crystal  symmetry  system  theory  remark  result  observed
Ti₃ZnLa₂O₁₀  I4̄m2, #119  -  r²SCAN  signs depend on the cell's orientation  piezoelectric strain coefficient (d15) 0.2 pC/N; piezoelectric strain coefficient (d31) -0.2 pC/N  -
CdS  P63mc  F on S's site, site 2b at 1/3 2/3 0.44, in the growth that favours it most  r²SCAN+rVV10 with HSE06 band edges  further charges may be stable  formation energy with Fermi level at valence band top (charge +1) -0.59 eV; formation energy with Fermi level at valence band top (charge -1) 3.44 eV  -
AlYLaSi  Amm2, #38  -  r²SCAN  -  elastic constant (C44) 44.9 GPa; elastic constant (C55) 33.0 GPa; elastic constant (C66) 63.8 GPa  -
BiFeTi₃Sc₃Sb  P6̄, #174  -  r²SCAN  -  lattice constant a 7.353 Å; lattice constant c 3.951 Å; density 5.970 g/cm³; mean distance to the nearest neighbour 2.742 Å  -
Hg₃SiS₂F₆  P3̄m1, #164  -  HSE06+D3  -  theoretical smallest direct gap 4.961 eV  -
C₁₃H₇Cl₂N₂O₂  P1̄, #2  -  r²SCAN+rVV10  -  energy of formation 0.01 eV per atom  -
β-TaLi₃O₄  C2/c, #15  -  r²SCAN  -  rms displacement at 298 K (O, a) 0.079 Å; rms displacement at 298 K (O, b) 0.079 Å; rms displacement at 298 K (O, c) 0.077 Å  -
HgAg₂SiSe₃S  Cm, #8  CB electrons  HSE06 + SOC  -  highest power factor over relaxation time (with a coefficient of at least 100 microvolt per K, 300 K) 1.8 ×10¹⁰ W/(m K² s); highest power factor over relaxation time (with a coefficient of at least 100 microvolt per K, 600 K) 5.0 ×10¹⁰ W/(m K² s); highest power factor over relaxation time (with a coefficient of at least 100 microvolt per K, 900 K) 21 ×10¹⁰ W/(m K² s)  -
FeHfSi  P6̄2m, #189  -  r²SCAN  metallic, and in good metals electrons carry most of the heat  bulk over shear modulus 1.55; longitudinal sound speed 5.44 km/s; transverse sound speed 3.21 km/s; mean sound speed 3.55 km/s; Debye temperature 431 K; minimum lattice thermal conductivity 1.1 W/(m K)  -
3C-SiC(100)–CrP₂ interface  -  -  r²SCAN  -  interface energy 2.12 J/m²  -
La8RhAg2  C2/m  -  r²SCAN  -  resistivity times mean free path along worst axis 34.2 ×10⁻¹⁶ Ω m²  -
CrTa2Se6  C2/m  (40-1) surface, ending in Se over Ta  r²SCAN+rVV10  -  tensile surface stress averaged over directions 0.3 N/m  -
Fe₄CaGe₆  I4̄2m, #121  -  r²SCAN  -  states at the Fermi level per eV per atom of its element (Ca 3d) 0.11; states at the Fermi level per eV per atom of its element (Fe 3d) 0.79; states at the Fermi level per eV per atom of its element (Ge 4s) 0.017; states at the Fermi level per eV per atom of its element (Ge 4p) 0.14  -
ZrLi₂F₆  C2/c, #15  free holes  r²SCAN + SOC  The holes are so heavy that they may hop rather than move in bands, which the calculation assumes  Seebeck coefficient at 900 K (doping 1e+18 per cm³) 875 μV/K; Seebeck coefficient at 900 K (doping 1e+19 per cm³) 676 μV/K; Seebeck coefficient at 900 K (doping 1e+20 per cm³) 478 μV/K; Seebeck coefficient at 900 K (doping 1e+21 per cm³) 281 μV/K  -
SbO₅As  P2₁2₁2₁, #19  Sb_As defect  r²SCAN with HSE06 band edges  -  zero phonon line (electron capture at charge +1) 2.95 eV; relaxation energy (electron capture at charge +1) 1.13 eV; mean phonon energy (electron capture at charge +1) 56 meV; lower bound on the Huang Rhys factor (electron capture at charge +1) 20.3; classical barrier to nonradiative capture (electron capture at charge +1) 0.73 eV; emission peak if radiative (electron capture at charge +1) 1.82 eV  -
MoMnAl2  P4mm  -  r²SCAN  -  field gradient Vzz (Mo) 3.75 ×10²¹ V/m²; field gradient's asymmetry (Mo) 0.00; quadrupole coupling size (Mo) 1.99 MHz; highest NQR line (Mo) 0.598 MHz; field gradient Vzz (Mn) -2.60 ×10²¹ V/m²; field gradient's asymmetry (Mn) 0.00  -
Sr2SiSe2S2  P21/m  -  r²SCAN+rVV10  -  theoretical band gap 2.99 eV  -
galaxite (Al₂MnO₄)  -  -  MS2  -  bulk modulus 197 GPa  bulk modulus = 200 GPa (single crystal, Brillouin scattering)
MgIn3Ga2  C2/m  -  r²SCAN  -  states at the Fermi level per eV per atom of its element (In 5s) 0.11; states at the Fermi level per eV per atom of its element (In 5p) 0.32; states at the Fermi level per eV per atom of its element (Ga 4s) 0.089; states at the Fermi level per eV per atom of its element (Ga 4p) 0.28  -
ScNaB₁₄  Imma, #74  -  r²SCAN  -  hole mass (along a) 0.71 m_e; hole mass (along c) 0.72 m_e; hole mass (along b) 0.78 m_e  -
SiGe(110)–NbIr₃ interface  -  -  r²SCAN with HSE06 band edges  this method failed its lab check  electron barrier 0.79 eV; hole barrier 0.24 eV  -
LaMn4O(BO3)3  Cm  -  r²SCAN+U shifted to the HSE06 gap  -  refractive index at long wavelengths 1.83; electronic permittivity 3.35; refractive index at 589 nm 1.86; birefringence at long wavelengths 0.042; birefringence at 589 nm 0.046; Abbe number 42  -
SnTi₂Al₂Si₂O₁₃  P312, #149  (112̄0)-oriented surface  r²SCAN  -  surface ionization energy 8.17 eV  -
PtIrSi₂  Pmc2₁, #26  (1+1) SL  HSEsol  -  theoretical band gap 0.00 eV  -